First-principles data

When C14H10Li2O6 (P21/c) is calculated with r2SCAN+rVV10, the V/N is 9.3 Å³ per atom.

When hexagonal MgNi₂In (#194) is calculated with DFT (r2SCAN), the V/N is 15.0 Å³ per atom.

When the (201) surface of α-GeSe (Pnma) (ending in Se over Se and 2 Ge, from the bulk band edges) is calculated with hybrid DFT (HSE06), the surface electron affinity χ is 4.06 eV. As measured, GeSe (Pnma) has a surface electron affinity of 4.27 eV (ionisation energy less the band gap).

When orthorhombic Li₂NbO₃ (#71) is calculated with PBEsol+DMFT at 600 K, paramagnetic, the mass enhancement m*/m from DFT+DMFT is 1.17, the Sommerfeld coefficient γ per formula unit from DMFT is 3.9 mJ/(mol K²), the instantaneous on-site magnetic moment m_inst (DMFT) is 1.45 Bohr magnetons, the DMFT persistent local moment is 0.11 Bohr magnetons and the charge gap of the paramagnetic DMFT solution is 0.0 eV.

When orthorhombic ordered K₀.₂₅Na₀.₇₅F (#65) is calculated with DFT (r2SCAN), the electron DOS mass m_de is 0.57 m_0, the N_C (300 K) is 1.1e+19 per cm³, the energy separation between the two lowest conduction bands is 3.22 eV, the hole effective mass is 6.0 m_0, the hole density-of-states effective mass is 9.0 m_0 and the 300 K effective density of valence-band states N_V is 6.8e+20 per cm³.

When tetragonal copper(II) metaarsenite (#135) is calculated with SCAN, the second-order elastic constant C33 is 168 GPa, the second-order elastic constant C44 is 15.7 GPa and the second-order elastic constant C66 is 26.2 GPa.

We ran DFT (r2SCAN) on rhombohedral YZrN₂ (#166) and found that its calculated bandgap is 0.00 eV.

When orthorhombic RbCuCdSe₂ (#67) is calculated with r2SCAN+rVV10, the distance between the nearest copper and selenium atoms is 2.26 Å, the distance between the nearest cadmium and selenium atoms is 2.70 Å and the distance between the nearest rubidium and selenium atoms is 3.48 Å.